Computed values

At the HSE06 level, monoclinic NaMnO2 shows a maximum magnitude of the atomic-sphere moment μ(Mn) of 3.32 μB. In the lab, NaMnO2 (C2/m) shows an ordered moment of 2.92 μB (for Mn, neutron powder diffraction).